Computed values

## calcium dichloride (space group P-3m1, no. 164)
LDA results
average volume per atom: 25 Å3/atom
expt.: CaCl2 (Pnnm): volume = 28.09 Å³/atom (diffraction)

## Mg2Au2SbAs (space group Pm)
r²SCAN results
Bader volume averaged over Mg sites: 6.4 Å3
Bader volume averaged over Au sites: 29.4 Å3
Bader volume averaged over Sb sites: 30.3 Å3
Bader volume averaged over As sites: 26.4 Å3

## V3Fe2Ga2 (space group R-3m)
r²SCAN results
Bader volume averaged over V sites: 11.3 Å3
Bader volume averaged over Fe sites: 13.7 Å3
Bader volume averaged over Ga sites: 14.5 Å3

## BaIrAlO6(11-20) (space group P312, no. 149), d_slab = 10.1 Å
GGA-PBEsol results
CBM depth below vacuum: 5.6 eV

## ScRh2Ni (space group P4/mmm, no. 123), Rh-site Ir, 1/16 substitution
HSE12 results
density of states N(E) averaged over approximately EF ± 0.4 eV: 0.603 states/eV per atom

## NiCo3Cr8S16 (space group R3m, no. 160)
HSE results
calculated band gap: 1.7 eV

## Ag2MgGeS4 (space group I-4, no. 82), S-site N
r2SCAN with HSE06 band edges results
number of singly occupied orbitals in the 0 charge state: 1
number of singly occupied orbitals in the -1 charge state: 0.00

## CuIn5S8 (space group F-43m), temperature: 300
r2SCAN+rVV10 results
max. principal κL (300 K, BTE, r2SCAN): 4.26 W/m-K
direction-averaged phonon thermal conductivity of the isotopically pure crystal at 300 K from the Boltzmann transport equation with r2SCAN: 4.27 W/m-K
four-phonon contribution to the total scattering rate of heat-carrying phonons at 300 K (BTE, r2SCAN): 10.2 %
phonon mean free path at 50% cumulative lattice thermal conductivity at 300 K (BTE, r2SCAN): 89.1 nm
a-axis lattice thermal conductivity at 300 K (r2SCAN, phonon BTE): 4.26 W/m-K
lattice thermal cond. κ_latt ∥ b (T = 300 K, r2SCAN, Boltzmann eq.): 4.26 W/m-K

## CaAg2InS4 (space group I-42m)
r²SCAN results
N(EF): 0.16 per eV per atom

## Rb2TeCl4Br2 (space group I4/mmm, no. 139), under uniaxial strain of +0.8% in the [110] direction
GLLB-SC results
calculated band gap: 3.6 eV

## Y3MnAu5 (space group R-3, no. 148)
r²SCAN results
remark: metallic, and in good metals electrons carry most of the heat
bulk-to-shear modulus ratio: 3.48
longitudinal wave velocity: 3.47 km/s
transverse elastic wave velocity vt: 1.58 km/s
average sound velocity: 1.78 km/s
θ_Debye: 192 K
glass limit of κ_lat: 0.48 W/m-K

## TaCu2Al5 (space group I4/mmm, no. 139)
MACE-MPA-0 (machine-learned potential) results
softest optical mode frequency at q = 0 (negative if unstable): 98.90 cm^-1

## wurtzite ZnS (space group P63mc), +4.5% shear strain between [1-100] and [0001]
r²SCAN results
softest optical mode frequency at q = 0 (negative if unstable): 71.86 cm^-1

## amorphous Si89Mg11 oxide
r2SCAN+rVV10 results
remark: a learned potential made the glass; this method failed its lab check; its conductivities tend to be low
κAF(100 K): 0.480 W/m-K
κAF(150 K): 0.671 W/m-K
κAF(200 K): 0.803 W/m-K
κAF(250 K): 0.899 W/m-K
κAF(400 K): 1.07 W/m-K
κAF(500 K): 1.13 W/m-K

## amorphous Hf67La33 oxynitride with 36% N
r2SCAN+rVV10 results
remark: a learned potential made the glass
dens.: 8.51 g/cm3

## NbMn3Os2 (space group R32, no. 155), non-spin-polarized
r²SCAN results
mass per unit volume: 13.47 g/cm3
E_coh: 5.02 eV atom⁻¹
density of states at the Fermi level: 1.069 per eV per atom

## Ca2PI(0001) (R-3m) with a K2PtS2(013) (Immm) overlayer
r2SCAN+rVV10 with HSE06 band edges results
valence band lineup (film measured from the substrate): 0.77 eV
conduction band lineup (film measured from the substrate): 0.85 eV

## BiSb3P4Te4 (space group P1, no. 1)
LDA results
E_form: 0.2 eV atom⁻¹

## Ca6Se5 (space group C2/m, no. 12), evaluated at temperature T = 300 K
r2SCAN+rVV10 results
phonon frequency below which 50% of the heat is carried: 59 cm^-1
phonon frequency below which 90% of the heat is carried: 121 cm^-1

## SrCa2S3 (space group P-3m1, no. 164)
r²SCAN results
effective mass of holes in the a–b plane: 0.93 m_e
c-axis hole effective mass: 0.91 m_e

## Hf2Ta2CN3 (space group P-3m1, no. 164), Ta-site Mo, 1/8 substitution
r²SCAN results
a: 3.069 Å
c-axis length: 10.93 Å
mean dopant-site bond length (CN = 6): 2.226 Å
relative change in mean atomic volume: -0.438 %

## crystalline NbN gate electrode on HfO2, with 2 interfacial O atoms per nm²
r2SCAN with HSE06 band edges results
remark: a learned potential made the glass; doubtful
hole injection barrier: 3.449 eV

## TiPtSSe3 (space group Pm, no. 6)
optB88-vdW results
softest optical mode frequency at q = 0 (negative if unstable): 87.34 cm^-1

## ordered Cs0.75Li0.25I (space group Cmcm, no. 63)
r2SCAN+rVV10 results
average volume per atom: 49 Å3/atom

## C12H16AuS8 (space group P1, no. 1)
r2SCAN+rVV10 results
Re εr at 633 nm wavelength: 4.5
imaginary permittivity ε″ at 633 nm: 0.18

## GdAgSeS (space group P2_1, no. 4)
r²SCAN results
mean Gd spin moment together with the spin it induces in its surroundings: 7 μB

## La3Ni3Ge (space group C2/m, no. 12)
r²SCAN results
Drude plasma frequency: 2.32 eV
root-mean-square Fermi velocity: 2.21 ×10⁵ m/s
resistivity–mean free path product (ρλ): 22.2 ×10⁻¹⁶ Ω m²
min. plasma freq.: 1.72 eV
maximum plasma energy ħω_p: 2.93 eV
best-axis ρλ: 14.7 ×10⁻¹⁶ Ω m²

## silver gallium ditelluride (space group I-42d, no. 122)
r2SCAN+rVV10 results
net spin moment: 0.0 μB/atom

## CaPd6Sn (space group P-6m2)
r²SCAN results
E_form: -0.5 eV atom⁻¹

## hexagonal-diamond germanium (space group P6_3/mmc, no. 194), substitutional Mn, 1/48 substitution
LC-ωPBE results
remark: doubtful: the k-mesh, or the interpolation on it, may be too coarse
net spin magnetization integrated over the cell: 3 μB
max. atomic spin moment ms: 3.902 μB

## Zr3Pt gate electrode on HfO2
r²SCAN results
remark: a learned potential made the glass
electrode work function (WF) after interface cleavage: 3.365 eV
work of separation W_sep without relaxation: 3.558 J m-2

## AgAlSe2(110) (I-42d) with a CdGeAs2(110) (I-42d) overlayer
r2SCAN+rVV10 with HSE06 band edges results
remark: not checked against measurements
valence band lineup (film measured from the substrate): 1.08 eV
conduction band lineup (film measured from the substrate): -0.78 eV